compound, source, cell volume [Å³]
"BiH12C3S3N6Cl3 (Cc, Z = 4, 301 K, diffraction)", measured, 1570
"Al5V2Ge5 (Cmcm, Z = 4, 293 K, diffraction)", measured, 797
"SrI2 (Pnma, Z = 4, diffraction)", measured, 508
"Ce2Mn3Cu9As7 (P-6, 21 atoms per cell, 173 K, diffraction)", measured, 340
"K3Gd(BO3)2 (Pnma, Z = 4, single crystal, 296 K, single-crystal X-ray diffraction)", measured, 705